Calculated properties

## ordered ZnTe$_{0.5}$S$_{0.5}$ in No. 122
HSEsol results
remark: without LO-TO splitting
highest phonon wavenumber at q = 0 (without LO–TO splitting): 308 1/cm

## Sr6ZrO8 in Fm-3m
r²SCAN results
remark: without LO-TO splitting
highest phonon wavenumber at q = 0 (without LO–TO splitting): 571 1/cm

## CuGa5Te8 in P-42m
r2SCAN+rVV10 results
remark: without LO-TO splitting
highest phonon wavenumber at q = 0 (without LO–TO splitting): 239 1/cm

## Al$_3$Co in No. 164
GGA-PBEsol results
remark: without LO-TO splitting
highest phonon wavenumber at q = 0 (without LO–TO splitting): 377 1/cm

## InNaCs$_2$Br$_4$ in No. 10
GGA-PBEsol results
remark: without LO-TO splitting
highest phonon wavenumber at q = 0 (without LO–TO splitting): 118 1/cm

## zinc blende GaSb
r2SCAN+rVV10 results
remark: without LO-TO splitting
highest phonon wavenumber at q = 0 (without LO–TO splitting): 227 1/cm
expt.: highest zone-centre phonon 225.6 cm⁻¹ (zinc blende, Raman scattering)

## CuV in No. 221, on the lattice of VRu
LDA results
remark: without LO-TO splitting
highest phonon wavenumber at q = 0 (without LO–TO splitting): 170 1/cm

## Ba$_2$NiB$_2$O$_6$ in No. 12
r2SCAN+U results
remark: without LO-TO splitting
highest phonon wavenumber at q = 0 (without LO–TO splitting): 1206 1/cm

## InRu$_3$Mg$_2$ in No. 65
GGA-PBEsol results
remark: without LO-TO splitting
highest phonon wavenumber at q = 0 (without LO–TO splitting): 332 1/cm

## SnTe in R-3m, +0.75% biaxial strain in the (0001) plane
rVV10 results
remark: without LO-TO splitting
highest phonon wavenumber at q = 0 (without LO–TO splitting): 153 1/cm

## Hf2WS3Se3 in P3m1
rVV10 results
remark: without LO-TO splitting
highest phonon wavenumber at q = 0 (without LO–TO splitting): 328 1/cm

## InCuSiSe$_4$ in No. 82
r2SCAN+rVV10 results
remark: without LO-TO splitting
highest phonon wavenumber at q = 0 (without LO–TO splitting): 418 1/cm

## CsCaHfF7 in Cmcm
r²SCAN results
remark: has imaginary modes; without LO-TO splitting
highest phonon wavenumber at q = 0 (without LO–TO splitting): 577 1/cm

## Zn$_5$HgTe$_6$ in No. 21
PET-MAD-S 1.6 (machine-learned potential) results
remark: without LO-TO splitting
highest phonon wavenumber at q = 0 (without LO–TO splitting): 188 1/cm

## Nb$_2$Ba$_5$O$_{10}$ in No. 36
r²SCAN results
remark: has imaginary modes; without LO-TO splitting
highest phonon wavenumber at q = 0 (without LO–TO splitting): 790 1/cm

## PtScLaSi$_2$ in No. 119
GGA-PBEsol results
remark: without LO-TO splitting
highest phonon wavenumber at q = 0 (without LO–TO splitting): 406 1/cm

## AlNi in No. 194
GGA-PBEsol results
remark: without LO-TO splitting
highest phonon wavenumber at q = 0 (without LO–TO splitting): 316 1/cm

## IrRu$_5$CrTi in No. 38, at 16 GPa
PET-OMat-S (machine-learned potential) results
remark: without LO-TO splitting
highest phonon wavenumber at q = 0 (without LO–TO splitting): 266 1/cm

## SrPdCuGe₂ in I4̄m2, no. 119, at p = 4 GPa
HSE results
remark: without LO-TO splitting
highest phonon wavenumber at q = 0 (without LO–TO splitting): 217 1/cm

## AgAuCaBa in No. 216
HISS results
remark: without LO-TO splitting
highest phonon wavenumber at q = 0 (without LO–TO splitting): 139 1/cm

## PtFe in No. 123, on the lattice of TaPt
HSE results
remark: without LO-TO splitting
highest phonon wavenumber at q = 0 (without LO–TO splitting): 149 1/cm

## AlZr$_3$C in No. 221
PET-OMat-S (machine-learned potential) results
remark: without LO-TO splitting
highest phonon wavenumber at q = 0 (without LO–TO splitting): 594 1/cm

## K$_3$NdP$_2$O$_8$ in No. 11
r²SCAN results
remark: has imaginary modes; without LO-TO splitting
highest phonon wavenumber at q = 0 (without LO–TO splitting): 1102 1/cm

## GaZr$_5$ in No. 123
GGA-PBEsol results
remark: without LO-TO splitting
highest phonon wavenumber at q = 0 (without LO–TO splitting): 200 1/cm